Compound & Space group & Method & Estimated energy of Ce³⁺'s 5d-4f emission [eV] \\
\hline
CaYSiO$_3$N & Pnma, orthorhombic & an estimate of Ce³⁺'s light (PBEsol ΔSCF and a learned potential's force constants, scaled to measurement) & 2.01 \\
NaLiCa$_2$Lu$_2$Si$_2$O$_8$F$_4$ & I4$_1$/acd, tetragonal & an estimate of Ce³⁺'s light (PBEsol ΔSCF and a learned potential's force constants, scaled to measurement) & 2.95 \\